Laboratory data

composition, source, unit-cell volume [Å³]
"YPtMg (P-62m, 9 atoms per cell, Guinier powder X-ray diffraction)", experimental, 188.4